Values from experiment

Experiments find that Sm2Ge5Ru3 (P4/mnc, Z = 4, 298 K, diffraction) has a cell volume of 696.7 Å³. Experiment gives Cd4As2Br3 (Pa-3, Z = 8, 150 K, diffraction) a cell volume of 2012 Å³. Experiments find that WSe2 (P63/mmc, Z = 2, X-ray diffraction) has a cell volume of 120.4 Å³. Experiments find that MnFe2Pb8F24 (P21/c, Z = 2, diffraction) has a cell volume of 1035 Å³. Experiments find that EuCrO4 (I41/amd, Z = 4, diffraction) has a cell volume of 330.2 Å³. Experiments find that Cs2TeH6SO10 (R3, hexagonal axes, Z = 3, diffraction) has a cell volume of 805.9 Å³. Experiments find that La2Sn5Rh3 (Ibam, Z = 4, diffraction) has a cell volume of 884.6 Å³. Experiment gives HfO2 (P21/c, Z = 4, diffraction) a cell volume of 138.3 Å³.